Calculated properties

Task: estimate the r2SCAN+rVV10 result for the lanthanum cobalt silicide La₂Co₂Si (R3̄m).
Answer: ΔE_hull 100 meV/atom, cohesive energy 4.96 eV/atom, DOS(E_F) 0.67 per eV per atom, bare Sommerfeld coefficient 7.90 mJ/(mol K²) and mass per unit volume 6.26 g/cm3

Q: What does PBEsol+DMFT give for NiAl₇ intermetallic (Fm3̄m)?
A: The electronic specific heat coefficient is 8.480 mJ/(mol K²).

Task: estimate the PBEsol+DMFT result for Pd₂Ni₂Zn₃ intermetallic (R3̄m).
Answer: electronic specific heat coefficient 11.620 mJ/(mol K²)

Q: What does r2SCAN give for DyVO4 (I41/a)?
A: The S_vib(50 K) is 6.6 J/(mol K), the S_vib(100 K) is 27.6 J/(mol K), the S_vib(200 K) is 74.4 J/(mol K), the S_vib(298 K) is 114.0 J/(mol K), the S_vib(600 K) is 201.6 J/(mol K) and the S_vib(1000 K) is 273.6 J/(mol K).
When DyVO4 (I41/amd) is measured, the standard entropy is 148.3 J/(mol K) (298.15 K, adiabatic calorimetry).